DFT results

Q: What does DFT-r2SCAN give for NiAs-type iron monoantimonide (P63/mmc)?
A: The worst-axis ρ0λ is 30.6 ×10⁻¹⁶ Ω m².

Task: estimate the HSE06+D3 result for B20 iron monogermanide.
Answer: spin moment at the Fe site 2.67 Bohr magnetons
When it is measured, the ordered moment is 1 μB (cubic B20, for Fe, quoted from earlier work).